Calculated properties

formula, space group, case, functional, remark, result, experiment
MnP-type zirconium monotelluride, -, -, PBEsol + SOC, -, plasma energy (a) 2.0 eV; plasma energy (b) 2.4 eV; plasma energy (c) 2.0 eV, -
Na2Ga2Te3S, "C2, #5", -, r2SCAN+rVV10, -, hole mass (at 8° from the normal to the bc plane) 0.36 m_e; hole mass (at 8° from c) 0.93 m_e; hole mass (along b) 1.0 m_e, -
post-perovskite NaIrO3, -, -, r2SCAN, -, energy above hull 0.0 meV/atom; cohesive energy 4.53 eV/atom; density 7.84 g/cm³; formation energy with spin-orbit coupling -1.222 eV/atom, -
Sr2CrMoO6, P21/c, -, r2SCAN+U, -, quadrupole coupling size (Cr) 11.4 MHz; highest NQR line (Cr) 5.89 MHz; field gradient Vzz (Mo) 9.39 ×10²¹ V/m²; field gradient's asymmetry (Mo) 0.06; quadrupole coupling size (Mo) 5.00 MHz; highest NQR line (Mo) 1.50 MHz, -
tantalum tungsten ruthenium boride Ta2WRu5B2, "P4/mbm, #127", -, r2SCAN, -, field gradient Vzz (B) 0.14 ×10²¹ V/m²; field gradient's asymmetry (B) 0.97; quadrupole coupling size (B) 0.141 MHz; highest NQR line (B) 0.081 MHz, -
VSi2 on AlP(001), -, -, r2SCAN, -, interface energy 1.84 J/m², -
Rb2PtF6 (rubidium hexafluoroplatinate(IV)), "P-3m1, #164", conduction-band electrons, HSE06 + SOC, "The electrons are so heavy that they may hop rather than move in bands, which the calculation assumes", Seebeck coefficient at 900 K (doping 1e+18 per cm³) -841 μV/K; Seebeck coefficient at 900 K (doping 1e+19 per cm³) -643 μV/K; Seebeck coefficient at 900 K (doping 1e+20 per cm³) -444 μV/K; Seebeck coefficient at 900 K (doping 1e+21 per cm³) -243 μV/K, -
CsCl-type RhIn, "Pm-3m, #221", "(110) biaxial strain, ε = -0.8%", OFR2, -, volume 16.1 Å³/atom, unstrained RhIn (Pm-3m): volume = 16.32 Å³/atom (diffraction)
SrBiMnSbO6, Pc, -, r2SCAN+U, -, field gradient Vzz (Sr) -3.99 ×10²¹ V/m²; field gradient's asymmetry (Sr) 0.92; quadrupole coupling size (Sr) 29.4 MHz; highest NQR line (Sr) 4.55 MHz; field gradient Vzz (Bi) -14.4 ×10²¹ V/m²; field gradient's asymmetry (Bi) 0.73, -
TlInSnBr4, Cmcm, -, r2SCAN+rVV10, -, energy of formation -0.74 eV/atom, -
"F-43m GaN(111)B on Pmn21 Cu2HgSiSe4(110), fit 2", -, -, r2SCAN+rVV10, -, work of separation 0.848 J/m²; shortest distance across 1.93 Å, -
intermetallic Ca4AuSn3, "Pmm2, #25", -, r2SCAN, -, resistivity times mean free path along worst axis 83.2 ×10⁻¹⁶ Ω m², -